DFT results

compound & space group & system & theory & Sommerfeld constant [mJ/(mol K²)] & experiment \\
\hline
GdCu₂O₄ & I4₁/a & - & PBEsol+DMFT & 17.535 & - \\
LaNi₂P₂ & I4/mmm & -1% biaxial strain in the (001) plane & PBEsol+DMFT & 6.950 & LaNi2P2 (I4/mmm): Sommerfeld coefficient = 7.4 mJ/(mol K²) (at low temperatures, from the heat capacity, on a polycrystal) \\
NbZn₂Ge & P4/mmm & - & PBEsol+DMFT & 5.644 & - \\
HfVMo₂N₄ & P3m1 & - & PBEsol+DMFT & 15.752 & - \\
Hf3TiP4 & P3m1 & - & PBEsol+DMFT & 5.408 & - \\
Co₈Li₃ZnGe₄ & I4/mmm & - & PBEsol+DMFT & 21.07 & - \\
Ba2CuAuO4 & P4/mmm & - & PBEsol+DMFT & 22.664 & - \\
CaScNi₂As₂ & P3̄m1 & - & PBEsol+DMFT & 9.120 & - \\
CoCu4 & - & (0001) film, about 10 Å thick ({111} on the underlying cubic axes), with Ag for the outermost Cu & PBEsol+DMFT & 40.075 & - \\
Ru₂NiAl₃ & Cmmm & - & PBEsol+DMFT & 3.648 & - \\
TaNiSi & F4̄3m & -1% biaxial strain in the (001) plane & PBEsol+DMFT & 5.313 & - \\
Ti₂WB₂ & P4/mbm & - & PBEsol+DMFT & 5.605 & - \\
WRh & P4/mmm & (110) surface, 5.8 Å film & PBEsol+DMFT & 5.488 & - \\
Sc₂CoAs & Amm2 & +1.2% biaxial strain in the (010) plane & PBEsol+DMFT & 6.548 & - \\
Nb₂Ni & Fmmm & - & PBEsol+DMFT & 6.351 & - \\
Zr₈Rh₂FeNi & P422 & 1 + 1 superlattice & PBEsol+DMFT & 34.80 & - \\
NiCu₅ & P3̄m1 & - & PBEsol+DMFT & 9.348 & - \\
NbVMn₂ & Cmmm & - & PBEsol+DMFT & 4.284 & - \\
Mo₂RhPt & Pmmm & - & PBEsol+DMFT & 7.812 & - \\
BiCuO₄ & Cmmm & -0.5% biaxial strain in the (001) plane & PBEsol+DMFT & 9.234 & - \\
FeAl₆Si₂ & P6̄2m & (101̄0) surface, 11.5 Å film & PBEsol+DMFT & 6.255 & - \\
Ti₄PdCu & Cmmm & - & PBEsol+DMFT & 9.012 & - \\
RuSi & P4/nmm & - & PBEsol+DMFT & 2.580 & - \\
Fe₃GaSi₂ & P6/mmm & - & PBEsol+DMFT & 99.90 & - \\
MoCo₅Al₂ & R3̄m & - & PBEsol+DMFT & 112.16 & - \\
Pd5InP & P4/mmm & - & PBEsol+DMFT & 2.856 & - \\
Ta₅Ru & Cmmm & - & PBEsol+DMFT & 10.752 & - \\
Ni₂Zn₂Ge & P3̄m1 & (101̄0) surface, 3.4 Å film & PBEsol+DMFT & 8.620 & - \\
Nb₃Ru & Fm3̄m & - & PBEsol+DMFT & 5.984 & - \\
Co₆ZnGaSn₄ & P6/mmm & on the lattice of Co6ZnGaGe4 & PBEsol+DMFT & 37.03 & - \\
W₂CoAg & Pmm2 & at 4 GPa & PBEsol+DMFT & 9.948 & - \\
MgFeIrSn & F4̄3m & - & PBEsol+DMFT & 23.324 & - \\